- SnTe3 (space group P4/mmm, No. 123): PBEsol (remark: doubtful: the k-mesh, or the interpolation on it, may be too coarse) DOS within ~0.2 eV of EF 0.482 states/eV per atom, average Fermi velocity 10.04 10⁵ m/s
- Ce4ThN5H4 (space group I-4, No. 82): r2SCAN ΔE_hull 27 meV per atom, atomisation energy per atom 5.24 eV/atom, density 7.03 g/cm3, formation energy with SOC -1.306 eV/atom
- Sc3CrO6 (space group R-3, No. 148): HSEsol computed Eg (direct) 4.90 eV
- Na4CaCl6 (space group Cmcm): r2SCAN Na–Cl nearest-neighbor distance 2.73 Å, Ca–Cl nearest-neighbor distance 2.74 Å
- Th2S5 (space group Pbcn, No. 60): r2SCAN ⟨q_Bader⟩(Th) 2.38 e, ⟨q_Bader⟩(S) -0.95 e
- La2Pt2Te (space group I4/mmm, No. 139): r2SCAN+rVV10 dip position in the reflection spectrum 480 nm, reflectivity at the bottom of the spectral dip 37 %
- CaV2O6 (space group C2/m, No. 12), r²SCAN-relaxed geometry: r2SCAN0 computed Eg (direct) 5.58 eV
- La2O2Te (space group I4/mmm, No. 139): optB86b-vdW formation energy from the elements -3.2 eV/atom
- Cd3HgSb4As4 (space group R3m, No. 160), +3% (0001) biaxial strain: r2SCAN (remark: doubtful) energy relative to the unstrained structure 10.43 meV per atom
- Cu2PdSe3 (space group C2/m): r2SCAN Cu 3d orbital occupancy per atom 9.6, normalized first moment of the occupied Cu 3d projected density of states about EF -2.83 eV, Pd 4d orbital occupancy per atom 8.9, normalized first moment of the occupied Pd 4d projected density of states about EF -3.43 eV, Se 4p orbital occupancy per atom 4.5, normalized first moment of the occupied Se 4p projected density of states about EF -3.58 eV
- Pd2TiSb (space group P4/mmm, No. 123): r2SCAN plasma frequency 3.43 eV, rms Fermi velocity ⟨v_F²⟩^(1/2) 3.88 ×10⁵ m/s, ρλ 17.5 ×10⁻¹⁶ Ω m², lowest plasma frequency ωp 3.03 eV, maximum Drude plasma frequency 4.12 eV, product of bulk resistivity and mean free path (ρ0λ) along the optimal axis 13.5 ×10⁻¹⁶ Ω m²
- La2MnIr3 (space group R-3m), (01-12) surface, ending in half a plane of MnIr over La: r2SCAN scalar surface stress ½ Tr f (positive if tensile) 2.5 N/m
- Hf6Se5S (space group P-62m): PET-MAD-S 1.6 (machine-learned potential) formation energy from the elements -1.3 eV/atom
- Ca3Pt2As3 (space group Cmcm, No. 63): r2SCAN σ_abs/V for a small spherical nanoparticle in water at λ = 400–700 nm 15 μm²/μm³, σ_abs/V for a small spherical nanoparticle in water at λ = 700–1350 nm 6.2 μm²/μm³
- Pm-3m BaMoO3(100) on Fm-3m Ca(100): r2SCAN+rVV10 work of separation 3.00 J m-2, d_min (film–substrate) 2.45 Å, work function difference (BaMoO3 minus Ca) 0.184 eV
- LiFeO2 (space group I41/amd, No. 141), ↑↑↓↓: HSE06 (remark: doubtful: the run may have ended in a false, metastable or unconverged electronic or spin state) computed energy band gap 0.0 eV
- gamma-TeO2: r2SCAN refractive index for light polarized along the a axis 2.108, nb 2.092, index of refraction for c-polarized light 2.206; vs measured: TeO2 (P41212): refractive index = 2.27 (at 633 nm, in the basal plane, 298 K); TeO2 (alpha-TeO2 (paratellurite), P41212): refractive index = 2.4088 (single crystal, at 639 nm, along c)
- KrF2(211) with a hexagonal BN(0001) overlayer: r2SCAN+rVV10 work of separation 0.20 J m-2, d_min (film–substrate) 1.43 Å, interface dipole Δ -0.79 eV
- CdZnGe2P4 (space group I-4): HSE06 with spin-orbit coupling where it matters, at 300 K density of states effective mass for electrons mde with the HSE06 hybrid functional 0.43 m0
- CsCmNb2O7 (space group Pmc21, No. 26): r2SCAN absolute local spin moment on curium including SOC 6.19 μ_B
- Sc2TeSe2 (space group Immm, No. 71), temperature: 600 K: r2SCAN+rVV10 κph ∥ a 3.3 W/(m K), LTC along the b-axis 3.6 W/(m K), κL,c 2.1 W/(m K)
- La2Co4Ge3P (space group P4mm): r2SCAN elastic shear modulus 64.3 GPa, modulus of elasticity 161 GPa, Poisson coefficient 0.25, density 7.54 g/cm3, bulk modulus (K) 108 GPa, universal anisotropy 0.49
- Ag2PdF6 (space group P42/mnm): r2SCAN shifted to the HSE06 gap computed absorption onset relative to the band gap 0.20 eV, direct absorption edge (α = 10 μm⁻¹) 2.26 eV, α at 589 nm (direct transitions only) 0.60 per μm, η_max of an ideal 0.5 μm thick solar cell (direct transitions only) 18.2 %
- Sc4PdPt2Ag (space group R-3m, No. 166): r2SCAN Sc 3d orbital occupancy per atom 1.8, normalized first moment of the occupied Sc 3d projected density of states about EF -2.59 eV, Pd 4d orbital occupancy per atom 9.3, normalized first moment of the occupied Pd 4d projected density of states about EF -3.67 eV, Pt 5d orbital occupancy per atom 9.0, normalized first moment of the occupied Pt 5d projected density of states about EF -3.81 eV
- (11-20) MgCd2Hg2Te5 surface (space group R3m, No. 160), 6.9-Å-thick slab: r2SCAN surface energy σ 0.3 J m-2
- (0001) Ba5Hf12N18 surface (space group P-31m, No. 162): r2SCAN surface energy σ 0.4 J m-2
- monoclinic HfO2 (space group P21/c), La on Hf's site next to Mg on Hf's site: r2SCAN (remark: the host may rearrange around La_Hf–Mg_Hf(-1)) transition level ε(1-/3-) measured from the VBM 1.08 eV
- CoReF6 (space group R-3): r2SCAN+U average on-site plus induced spin moment μs per Co 3 μ_B, average on-site plus induced spin moment μs per Re 3 μ_B
- Mn3Al2C (space group P4132, No. 213): PBEsol magnetic moment per atom 0.8 μB per atom
- CoNi2Pd (space group P4/mmm, No. 123): r2SCAN single-crystal elastic constant C11 351 GPa, single-crystal elastic constant C12 106 GPa, single-crystal elastic constant C13 173 GPa, single-crystal elastic constant C33 273 GPa, single-crystal elastic constant C44 119 GPa, single-crystal elastic constant C66 55.1 GPa
- Mg5ScS6 (space group C2/m, No. 12): r2SCAN ⟨q_Bader⟩(Mg) 1.71 e, ⟨q_Bader⟩(Sc) 1.57 e, ⟨q_Bader⟩(S) -1.69 e
- FeRu3Cu2Al6 (space group I4mm, No. 107): PET-OMat-S (machine-learned potential) volume 13 Å^3/atom